Computed values

compound	symmetry	case	experiment	functional	remark	result
Cs2Bi2PuS6 (cesium bismuth plutonium sulfide)	C2/m	-	-	r2SCAN+rVV10	-	Bi quadrupolar coupling magnitude 38.6 MHz; frequency of the uppermost Bi NQR line 6.24 MHz
Ba-Ga-Al compound BaGa3Al4	P4/mmm	-	-	r2SCAN	-	optical dielectric constant (real part, 633 nm) -2.6; ε″(633 nm) 26
C18H15BrF3NO	P1	-	-	LDA	-	electron effective mass m* 2.16 m_0
Ag2GaBO4	I-4	p-type conduction	-	HSE06 with spin–orbit coupling	-	Seebeck coefficient S at room temperature and doping concentration 1e+18 cm⁻³ 785 μV K⁻¹; Seebeck coefficient S at room temperature and doping concentration 1e+19 cm⁻³ 587 μV K⁻¹; Seebeck coefficient S at room temperature and doping concentration 1e+20 cm⁻³ 390 μV K⁻¹; Seebeck coefficient S at room temperature and doping concentration 1e+21 cm⁻³ 202 μV K⁻¹
Ag4SnTe5 (silver tin telluride)	I4/m	-	-	r2SCAN+rVV10	-	average Bader volume of Ag 19.8 Å3; average Bader volume of Sn 21.4 Å3; average Bader volume of Te 30.6 Å3
SrFe2O4 (strontium iron oxide)	P2_1/c	-	-	r2SCAN+U shifted to the HSE06 gap	-	static refractive index n(0) 1.94; high-frequency dielectric constant 3.75; refractive index n (λ = 589 nm) 2.00; long-wavelength Δn 0.015; double refraction for 589 nm light 0.015; reciprocal dispersive power 21
Fe-Al compound Fe7Al2	P-3m1	neutral missing aluminum atom (VAl), 36-atom cell	-	r2SCAN	-	density of states within about 0.4 eV of the Fermi energy 0.568 states/eV per atom; degree of spin polarisation around EF -35.54 %; net spin magnetisation per cell 67.33 μB; maximum spin magnetic moment on a single atom 2.696 μB
In-Ga-Sn compound In3GaSn	P2_1/m	-	-	r2SCAN	-	In 5s partial density of states at the Fermi level per eV per In atom 0.13; In 5p partial density of states at the Fermi level per eV per In atom 0.24; Ga 4s partial density of states at the Fermi level per eV per Ga atom 0.076; Ga 4p partial density of states at the Fermi level per eV per Ga atom 0.27; Sn 5s partial density of states at the Fermi level per eV per Sn atom 0.068; Sn 5p partial density of states at the Fermi level per eV per Sn atom 0.35
Co4Ni	I4/m	-	-	PBEsol+DMFT	-	largest persistent d-electron local moment in the paramagnet 0.775 μB; maximum instantaneous local moment of a d shell 1.612 μB; QP mass enhancement 2.225
baddeleyite (zirconia)	-	hafnium substitutional on zirconium (HfZr)	-	HSE06	shallow levels aren't counted	energetically favoured charge state throughout the gap 0 e
Sr2Pd3Au	R-3m	-	-	r2SCAN	-	D(EF) with spin-orbit interaction 0.42 per eV per atom
C26H26S2	P-1	at 4 GPa	-	HSE06+D3(BJ)	doubtful: the cell isn't fully relaxed	computed VBM–CBM gap 2.83 eV
Cs2PdClBr3	Amm2	-	-	vdW-DF3-opt1	-	computed VBM–CBM gap 1.31 eV
Fe-Ta-Al compound Fe2TaAl	P4/mmm	-	-	r2SCAN	-	bulk elastic modulus 163 GPa
La5Y3O12 (lanthanum yttrium oxide)	I2_12_12_1	-	-	r2SCAN	-	stiffness coefficient c11 180 GPa; stiffness coefficient c12 98.0 GPa; stiffness coefficient c13 100 GPa; stiffness coefficient c22 177 GPa; stiffness coefficient c23 98.7 GPa; stiffness coefficient c33 184 GPa
Zn4SeTe2S	Cm	-	-	r2SCAN	-	V/N 24.7 Å3/atom
Na2Sr2ZnHgBi2	P-4m2	1 + 1 superlattice	-	r2SCAN	-	V/N 30.2 Å3/atom
Mn2AuC	P63/mmc	-	-	r2SCAN with spin–orbit coupling	-	MAE/V -2.46 MJ/m³; magnetocrystalline anisotropy (MCA) -0.38 meV per magnetic atom
Ni6SbTe2	I4mm	-	-	r2SCAN	-	Ni 3d partial density of states at the Fermi level per eV per Ni atom 0.67; Sb 5s partial density of states at the Fermi level per eV per Sb atom 0.031; Sb 5p partial density of states at the Fermi level per eV per Sb atom 0.35; Te 5s partial density of states at the Fermi level per eV per Te atom 0.025; Te 5p partial density of states at the Fermi level per eV per Te atom 0.41
ScLiSe2 (scandium lithium selenide)	P-3m1	-	-	r2SCANh	-	computed VBM–CBM gap 1.97 eV
platinum cobaltate (CoPtO2)	R-3m	-	-	r2SCAN+U	-	E_form -1.01 eV/atom
C14H14N4O4	P-1	-	volume = 9.93 Å³/atom (298 K, diffraction)	r2SCAN+rVV10	-	V/N 9.0 Å3/atom
copper selenophosphate (Cu3PSe4)	Pmn2_1	antimony substitutional on selenium (SbSe), site 4b at 0.24 0.66 0.62, in the growth that favours it most	-	r2SCAN with HSE06 band edges	-	formation energy (charge 0, Fermi level at VBM) 1.99 eV; formation energy (charge -1, Fermi level at VBM) 2.17 eV
In3Al3N2Sb4	P3m1	-	-	PET-MAD-S 1.6 (machine-learned potential)	-	E_form 0.05 eV/atom
Ag2Nb4O11 (silver niobium oxide)	R3c	-	band gap = 3.1 eV	r2SCAN	-	computed VBM–CBM gap 2.72 eV
HfMoO4	P2/c	-	-	r2SCAN0	-	maximum local magnetic moment 1.10 μB; saturation magnetisation μ_0M_s 0.00 T; lowest energy among non-FM spin configurations, referenced to FM -1 meV per magnetic atom
Zr-Nb compound ZrNb2	P4/nmm	-	-	r2SCAN+D4	-	E_form 0.06 eV/atom
film of BaTiO3(100) [Amm2] on Bi2TeO5(100) [Aem2]	-	-	-	r2SCAN+rVV10	-	ideal work of separation (W_sep) 1.28 J m⁻²; shortest nearest-neighbour distance across the interface 2.08 Å
Fe3OsO7 (iron osmium oxide)	P-1	-	-	r2SCAN+U	-	maximum local magnetic moment 3.87 μB; saturation magnetisation μ_0M_s 0.20 T
Cs2NaCo(CN)6	P21/c	-	-	r2SCAN	-	root-mean-square displacement of Cs along one axis at 0 K 0.057 Å; root-mean-square displacement of Na along one axis at 0 K 0.068 Å; root-mean-square displacement of Co along one axis at 0 K 0.045 Å; root-mean-square displacement of C along one axis at 0 K 0.069 Å; root-mean-square displacement of N along one axis at 0 K 0.088 Å
Bi-2212 (Sr2CaBi2Cu2O8)	I4/mmm	-	-	r2SCAN+rVV10	-	magnitude of ms(Cu) with SOC 0.28 μB
Hf-Rh-Zn compound Hf3Rh4Zn	R-3m	-	-	r2SCAN	-	E_form -0.88 eV/atom